Simulation summary

Experimentally, SiO2 (P42/mnm) has an optical gap of 8.75 eV (single crystal, 290 K, optical absorption threshold). DFT-r2SCAN predicts that AST zeolite silica (space group Fm-3m) has a theoretical least direct gap of 6.31 eV. DFT-HSE06 gives silver metasilicate (Ag2SiO3) (space group P212121) a theoretical least direct gap of 2.03 eV.